We ran DFT-HSE06 on Ba3CoSb2O9 (space group P63/mmc) and found that its maximum absolute site-projected moment within Co spheres is 2.65 Bohr magnetons. Experiment gives it an ordered moment of 1.35 μB (6-layer polytype, for Co, 2.3 K, powder neutron diffraction).
When Ir<sub>3</sub>RhBa<sub>2</sub>Sb<sub>4</sub> (space group No. 115) is calculated with DFT-HSE06, the maximum absolute site-projected moment within Rh spheres is 0.53 Bohr magnetons and the maximum absolute site-projected moment within Ir spheres is 0.37 Bohr magnetons.
When C<sub>10</sub>H<sub>18</sub>MnN<sub>4</sub>O<sub>10</sub> (space group No. 12) is calculated with DFT-HSE06, the maximum absolute site-projected moment within Mn spheres is 4.30 Bohr magnetons.
When CuTi<sub>3</sub>V<sub>2</sub>P<sub>6</sub>O<sub>24</sub> (space group No. 1) is calculated with DFT-HSE06, the maximum absolute site-projected moment within V spheres is 2.29 Bohr magnetons and the maximum absolute site-projected moment within Cu spheres is 0.82 Bohr magnetons.
When K3Re2OBr10 (space group I422) is calculated with DFT-HSE06, the maximum absolute site-projected moment within Re spheres is 0.95 Bohr magnetons and the maximum absolute site-projected moment within O spheres is 0.15 Bohr magnetons.
We ran DFT-HSE06 on Cr<sub>2</sub>YLaO<sub>8</sub> (space group No. 119) and found that its maximum absolute site-projected moment within Cr spheres is 0.80 Bohr magnetons.
When Cu<sub>2</sub>Nd<sub>2</sub>Ba<sub>4</sub>O<sub>9</sub> (space group No. 118) is calculated with DFT-HSE06 (remark: 4f moments left out), the maximum absolute site-projected moment within Cu spheres is 0.66 Bohr magnetons.
When VMn<sub>2</sub>O<sub>4</sub> (space group No. 1) is calculated with DFT-HSE06, the maximum absolute site-projected moment within Mn spheres is 4.16 Bohr magnetons and the maximum absolute site-projected moment within V spheres is 1.51 Bohr magnetons.
We ran DFT-HSE06 on CrMnCl<sub>6</sub> (space group No. 5) and found that its maximum absolute site-projected moment within Mn spheres is 3.74 Bohr magnetons and its maximum absolute site-projected moment within Cr spheres is 2.72 Bohr magnetons.
When V<sub>2</sub>CuF<sub>12</sub> (space group No. 2) is calculated with DFT-HSE06, the maximum absolute site-projected moment within Cu spheres is 0.83 Bohr magnetons.
We ran DFT-HSE06 on AgVO<sub>5</sub>As (space group No. 14) and found that its maximum absolute site-projected moment within V spheres is 0.74 Bohr magnetons.
We ran DFT-HSE06 on Ca2CePaP4 (space group P2/m) and found that its maximum absolute site-projected moment within Ce spheres is 0.98 Bohr magnetons.